First-principles data

r2SCAN+U predicts that triclinic FeThF$_{6}$ (P$\bar{1}$, No. 2) has a volume of 16.2 A^3/atom.

r2SCAN+U gives monoclinic NiCoF$_{6}$ (P2$_{1}$/c, No. 14) a volume of 11.2 A^3/atom.

DFT (r2SCAN) predicts that Sc2C (P-3m1) has a volume of 18.1 A^3/atom.

DFT (PBEsol) predicts that tetragonal CdZnS$_{2}$ (P$\bar{4}$m2, No. 115) has a volume of 21.8 A^3/atom.

r2SCAN+U+rVV10 predicts that NaCrO2 (I41/amd) has a volume of 9.8 A^3/atom.

As measured, ZrRuSi (P-62m) has a volume of 15.78 Å³/atom (diffraction). MACE-MPA-0 (machine-learned potential) predicts that cubic ZrRuSi (F$\bar{4}$3m, No. 216) has a volume of 18.4 A^3/atom.

SevenNet-l3i5 (machine-learned potential) gives InGa2N3 (I-4m2) a volume of 13.1 A^3/atom.

DFT (r2SCAN) predicts that orthorhombic Li$_{4}$MgTe$_{3}$ (Ibca, No. 73) has a volume of 26.1 A^3/atom.

Experimentally, unstrained BN (F-43m) has a volume of 5.91 Å³/atom (diffraction). DFT (PBEsol) gives c-BN ((001) plane strained biaxially by -1.5%) a volume of 5.7 A^3/atom.

r2SCAN+rVV10 gives NaBiSe2 (R-3m) a volume of 26.4 A^3/atom.

DFT (PBEsol) predicts that tetragonal Al$_{2}$AsSb (P$\bar{4}$m2, No. 115) ((001) plane strained biaxially by +1.5%) has a volume of 26.3 A^3/atom.

DFT (r2SCAN) predicts that rhombohedral KVW$_{3}$O$_{12}$ (R3, No. 146) has a volume of 15.7 A^3/atom.

Experimentally, unstrained AgInS2 (I-42d) has a volume of 24.16 Å³/atom (diffraction). DFT (r2SCAN) predicts that chalcopyrite AgInS2 (I-42d) (-3% biaxial strain in the (110) plane) has a volume of 23.9 A^3/atom.

DFT (r2SCAN) gives hexagonal CrB$_{3}$Se$_{6}$ (P6$_{3}$/m, No. 176) a volume of 23.5 A^3/atom.

hybrid DFT (HSE06) gives Tl3SbO3 (R3m) a volume of 23.2 A^3/atom.

revPBE gives antifluorite Mg$_{2}$Ge (Fm$\bar{3}$m, No. 225) a volume of 22.8 A^3/atom.

When unstrained TiN (Fm-3m) is measured, the volume is 9.49 Å³/atom (diffraction). MEAM (force field) gives osbornite (TiN) ((110) plane strained biaxially by +1%) a volume of 9.7 A^3/atom.

DFT (r2SCAN) predicts that cubic BaPtAl (P2$_{1}$3, No. 198) has a volume of 27.3 A^3/atom.

MACE-MPA-0 (machine-learned potential) gives hexagonal Ta$_{2}$VN$_{3}$ (P$\bar{6}$2m, No. 189) a volume of 10.7 A^3/atom.

As measured, Li (Fm-3m) has a volume of 21.35 Å³/atom (diffraction). optB86b-vdW gives cubic Li (Fm$\bar{3}$m, No. 225) a volume of 20.6 A^3/atom.

When unstrained SiC (P63mc) is measured, the volume is 10.34 Å³/atom (diffraction). DFT-LDA predicts that wurtzite SiC (+1.2% axial strain in the [0001] direction) has a volume of 10.2 A^3/atom.

r2SCAN+D3(BJ) gives tetragonal SrAl$_{4}$ (I4/mmm, No. 139) a volume of 21.7 A^3/atom.

DFT (r2SCAN) gives NaBa2CuO4 (P4/mmm) a volume of 15.9 A^3/atom.

DFT (r2SCAN) predicts that Rb4RhO4 (I4/m) has a volume of 23.6 A^3/atom.